| formula | volume of the conventional unit cell, experimental |
|---|---|
| Zn4Be3(SiO4)3S (genthelvite, P-43n, Z = 2) | 533.2 Å³, or 11.59 Å³ per atom |
| NaLa2OsO6 (P21/c, 20 atoms per cell, 294 K, diffraction) | 267.5 Å³, or 13.38 Å³ per atom |
| ErSnRh (P-62m, Z = 3, diffraction) | 182.9 Å³, or 20.32 Å³ per atom |
| ZrTc2 (P63/mmc, Z = 4, diffraction) | 204.1 Å³, or 17.01 Å³ per atom |
| MgAgP3O9 (Pcca, Z = 8, diffraction) | 1486 Å³, or 13.27 Å³ per atom |
| SrHfS3 (Pnma, 20 atoms per cell, quoted experimental cell) | 460.5 Å³, or 23.02 Å³ per atom |
| NiMnSb (C1b half-Heusler, F-43m, Z = 4) | 205.7 Å³, or 17.14 Å³ per atom |
| Cs2KMnF6 (I4/mmm, 20 atoms per cell, single crystal, single-crystal X-ray diffraction) | 369.6 Å³, or 18.48 Å³ per atom |
| UNiSi2 (orthorhombic, CeNiSi2-type, Cmcm, Z = 4, powder XRD) | 258.8 Å³, or 16.17 Å³ per atom |
| Rb2Na4Co2O5 (P42/mnm, Z = 2) | 428.2 Å³, or 16.47 Å³ per atom |
| FeNi (tetrataenite, P4/mmm, Z = 1, X-ray diffraction) | 22.98 Å³, or 11.49 Å³ per atom |
| Na2KSb (Fm-3m, Z = 4, X-ray diffraction) | 461.4 Å³, or 28.83 Å³ per atom |
| ZrN (Fm-3m, 8 atoms per cell) | 95.76 Å³, or 11.97 Å³ per atom |
| CeZn5 (P6/mmm, Z = 1, diffraction) | 108.3 Å³, or 18.06 Å³ per atom |
| Pb2MgTeO6 (cubic, Fm-3m, Z = 4) | 508.9 Å³, or 12.72 Å³ per atom |
| NaOsO3 (orthorhombic perovskite, Pnma, 20 atoms per cell, single crystal, Pbnm setting, single-crystal XRD) | 217.9 Å³, or 10.89 Å³ per atom |
| LuNi2B2C (I4/mmm, 12 atoms per cell, diffraction) | 127.6 Å³, or 10.63 Å³ per atom |
| YTe (Fm-3m, 8 atoms per cell, diffraction) | 226.4 Å³, or 28.30 Å³ per atom |
| ErAl2 (Fd-3m, 24 atoms per cell) | 472.7 Å³, or 19.70 Å³ per atom |
| HfNi (Cmcm, 8 atoms per cell, cell quoted from ICSD entry 638689) | 130.3 Å³, or 16.28 Å³ per atom |
| Sm3Ge13Ru4 (Pm-3n, 40 atoms per cell, diffraction) | 732.9 Å³, or 18.32 Å³ per atom |
| SiO2 (β-quartz, P6222, 9 atoms per cell) | 118.4 Å³, or 13.15 Å³ per atom |
| Cu4Bi5S10 (C2/m, Z = 2, diffraction) | 842.4 Å³, or 22.17 Å³ per atom |
| PbBi4Te7 (P-3m1, 12 atoms per cell) | 404 Å³, or 33.67 Å³ per atom |